Computed values

PuHO (P4/nmm)
functional: r²SCAN
average volume per atom: 14.1 Å³ per atom

beta-RbCrCl3 (C2/m)
functional: PBEsol
remark: not the ground state
average volume per atom: 25.8 Å³ per atom

tetragonal TlInSe2 (I4/mcm)
functional: revPBE+D3
average volume per atom: 27.3 Å³ per atom
expt.: volume = 27.90 Å³/atom (diffraction)

LaSi (Cmcm)
functional: r²SCAN
average volume per atom: 25.8 Å³ per atom
expt.: LaSi (Pnma): volume = 25.16 Å³/atom (diffraction)

MgCuAuIn (F-43m)
functional: r²SCAN
average volume per atom: 17.2 Å³ per atom

K3NaTc2O8 (C2/m)
functional: r²SCAN
average volume per atom: 16.7 Å³ per atom

TaNi5 (F-43m), +2.4% uniaxial strain along [111]
functional: HSEsol
average volume per atom: 11.3 Å³ per atom

AgAlTe2 (Fdd2)
functional: PBEsol
remark: doubtful: it relaxed to a cell whose proportions differ from the given one's by over 8%
average volume per atom: 29.9 Å³ per atom
expt.: AgAlTe2 (I-42d): volume = 29.31 Å³/atom (diffraction)

TaWMoAs3 (R3)
functional: HSE06
average volume per atom: 16.3 Å³ per atom

Na2PdPtP2S8 (Fmmm)
functional: r2SCAN+D3(BJ)-ATM
average volume per atom: 23.0 Å³ per atom

YTh3Cr8Al6C6 (Cm)
functional: PBEsol
average volume per atom: 14.0 Å³ per atom

La2S3 (P-3m1)
functional: r2SCAN+D3(BJ)
average volume per atom: 26.4 Å³ per atom
expt.: La2S3 (Pnma): volume = 25.78 Å³/atom (diffraction)

CaNi5N4 (Pmm2)
functional: r²SCAN
average volume per atom: 15.1 Å³ per atom

Ag4Ga (I4/m)
functional: r²SCAN
average volume per atom: 17.0 Å³ per atom

Hf44PtB90 (Cmmm)
functional: r²SCAN
average volume per atom: 9.9 Å³ per atom

SrNiRuSiGe (Imm2), periodic 1/1 multilayer
functional: r²SCAN
average volume per atom: 18.1 Å³ per atom